First-principles data

When CaSn2Te3 (calcium tin telluride) (space group P-3m1, No. 164) (-2% (0001) biaxial strain) is calculated with PBEsol, the hole mass (harmonic mean over directions) is 0.111 m_e, the energy relative to the unstrained cell is 5.385 meV/atom and the mean in-plane stress, positive in tension is -1.328 GPa.

When AsSF (space group P21/m) is calculated with r²SCAN+rVV10 shifted to the HSE06 gap, the onset of direct absorption at 1 per μm is 3.59 eV, the calculated onset above band gap is 0.15 eV, the onset of direct absorption at 10 per μm is 4.21 eV, the direct absorption at 589 nm is 0.00 per μm and the efficiency of an ideal solar cell 0.5 μm thick by direct absorption is 0.9 %.

We ran GFN1-xTB (tight binding) on ordered InP0.5As0.5 (space group R3m, No. 160) (+2% (0001) biaxial strain) and found that its volume is 27.9 Å³/atom.

We ran LDA on a neutral vacancy on the P sublattice (VP) (next to 2 B and 2 Ga) in GaB4P5 (space group Imm2, No. 44) (30 atoms per supercell) (remark: doubtful) and found that its net spin moment of the cell is 0.464 μB and its largest spin moment on one atom is 0.031 μB.

When Cu2GeTe3 (copper germanium telluride) (space group Imm2, No. 44) (ε = +1% along [001], all other strain components zero) is calculated with r2SCAN, the calculated band gap is 0.00 eV.

We ran HSE06, as a correction to r²SCAN+rVV10 on the (0001) surface of C40 CrSi2 (space group P6222) and found that its surface ionisation energy by HSE06 is 4.15 eV and its surface electron affinity by HSE06 is 2.77 eV.

We ran PBEsol on neutral antisite As on the Cu sublattice (AsCu) (9-fold site) in CaCu8As4 (calcium copper arsenide) (space group I4/m, No. 87) (26 atoms per supercell, pure elements as reference) (remark: doubtful: it relaxed to a cell whose proportions differ from the given one's by over 8%) and found that its defect formation energy is 1.17 eV.

When a (001)-oriented intermetallic FeZn2 surface (space group Cmcm, No. 63) (thickness t = 12.6 Å) is calculated with HSE06, the net moment is 0.91 μB/atom.

We ran r2SCAN on CeTcPH (space group P4/nmm, No. 129) and found that its magnetisation is 0.18 T and its spin polarisation at Fermi level is 36 %.

We ran r²SCAN+rVV10 on intermetallic SrCa5Bi6 (space group P2/m, No. 10) and found that its absorption of a small sphere in water (400 to 700 nm) is 21 μm²/μm³ and its absorption of a small sphere in water (700 to 1350 nm) is 6.4 μm²/μm³.

When C9H9N3O6 (space group P-1, No. 2) is calculated with r²SCAN+rVV10, the energy above hull is 393 meV/atom, the cohesive energy is 4.82 eV/atom and the density is 1.68 g/cm³.

When intermetallic PdAg2 (space group C2/m, No. 12) is calculated with r2SCAN, the interband ε2 (0.5 eV) is 26, the interband ε2 (0.75 eV) is 15, the interband ε2 (1 eV) is 13, the interband ε2 (1.25 eV) is 14, the interband ε2 (1.5 eV) is 15 and the interband ε2 (2 eV) is 14.

We ran r²SCAN+U on V2O3 (vanadium sesquioxide) (space group C2/c, No. 15) and found that its calculated band gap is 0.77 eV. Experiment gives V2O3 (C2/c) an optical gap of 0.66 eV (monoclinic, low-temperature insulating phase).

When CsRbLi4As2 (space group Pmm2) is calculated with HSE06, the energy of formation is -0.66 eV/atom.

When AgCd2AlTe4 (silver cadmium aluminum telluride) (space group I-42m, No. 121) (pressure: 1.5 GPa) is calculated with r2SCAN, the lowest optical phonon at the zone centre (negative if imaginary) is 29.19 cm⁻¹.

We ran r²SCAN+rVV10 with HSE06 band edges on O-site N (NO) in C10H8Cl4O6Pb (space group C2/c, No. 15) (Wyckoff position 8f (0.12, 0.09, 0.71)) and found that its unpaired electrons (charge +1) is 0.00, its unpaired electrons (charge 0) is 1 and its unpaired electrons (charge -1) is 0.00.

We ran r2SCAN on intermetallic NiRh4Al5 (space group P4/mmm, No. 123) and found that its bulk modulus is 207 GPa.

When Pt2Ag2B (space group P4/mbm) is calculated with r2SCAN, the states at the Fermi level per eV per atom of its element (Pt 5d) is 0.11, the states at the Fermi level per eV per atom of its element (Ag 4d) is 0.028 and the states at the Fermi level per eV per atom of its element (B 2p) is 0.096.

We ran r2SCAN on Na2H2Te (space group C2/c, No. 15) and found that its energy above hull is 23 meV/atom, its cohesive energy is 2.47 eV/atom, its density is 2.91 g/cm³ and its formation energy with spin-orbit coupling is -0.650 eV/atom.

When the 193Ir Mössbauer spectrum of IrHBr4 (space group C2/c) is calculated with r²SCAN+rVV10, the isomer shift against Ir metal (Ir) is -1.74 mm/s.

We ran r2SCAN on intermetallic PtPdAgGa (space group P4mm, No. 99) and found that its lattice constant a is 2.907 Å, its lattice constant c is 7.239 Å, its density is 13.01 g/cm³ and its mean distance to the nearest neighbour is 2.664 Å.

When intermetallic Ti4Mn3Ga (space group P4/mmm, No. 123) is calculated with r2SCAN, the field gradient Vzz (Ga) is -2.52 ×10²¹ V/m², the field gradient's asymmetry (Ga) is 0.00, the quadrupole coupling size (Ga) is 10.4 MHz and the highest NQR line (Ga) is 5.21 MHz.

We ran r2SCAN on intermetallic MgWIr2 (space group P4/mmm, No. 123) and found that its volume is 15.0 Å³/atom.

When Mo-site Mn (MnMo) in intermetallic Nb3Mo (space group Fm-3m, No. 225) (sublattice concentration 1/8) is calculated with AM05, the density of states within about 0.4 eV of the Fermi level is 1.089 states/eV per atom.

We ran HSE06 on orthorhombic technetium hexafluoride and found that its sizes of the largest moments within atomic spheres (Tc) is 0.53 μB.

When Ba2AgAuSb2 (barium silver gold antimonide) (space group P-6m2, No. 187) is calculated with PBEsol, the volume is 30.2 Å³/atom.

We ran r2SCAN on intermetallic CaY2Mg5 (space group I4/mmm, No. 139) and found that its field gradient Vzz (Ca) is -0.83 ×10²¹ V/m², its field gradient's asymmetry (Ca) is 0.00, its quadrupole coupling size (Ca) is 0.820 MHz, its highest NQR line (Ca) is 0.176 MHz, its field gradient Vzz (Y) is 1.38 ×10²¹ V/m² and its field gradient's asymmetry (Y) is 0.00.

When BaZnOS (barium zinc oxysulfide) (space group Cmcm, No. 63) (at a temperature of 600 K) is calculated with r2SCAN, the lattice thermal conductivity (a) is 1.7 W/(m K), the lattice thermal conductivity (b) is 1.3 W/(m K) and the lattice thermal conductivity (c) is 2.0 W/(m K).

We ran r2SCAN on CoUSe3 (space group Pnma) and found that its net moment is 0.60 μB/atom.

When Ba3SrNb2O9 (barium strontium niobium oxide) (space group P-3m1, No. 164) is calculated with r2SCAN, the volume is 15.7 Å³/atom. When Ba3SrNb2O9 (P63/mmc) is measured, the volume is 16.33 Å³/atom (diffraction).

When Ba3La4O9 (space group R3) is calculated with r2SCAN, the mean on site force constant (Ba) is 87 N/m, the mean on site force constant (La) is 198 N/m and the mean on site force constant (O) is 94 N/m.

We ran r2SCAN on RbB6 (space group Pm-3m) and found that its field gradient Vzz (Rb) is 0.00 ×10²¹ V/m², its field gradient Vzz (B) is -1.65 ×10²¹ V/m², its field gradient's asymmetry (B) is 0.00, its quadrupole coupling size (B) is 1.62 MHz and its highest NQR line (B) is 0.810 MHz.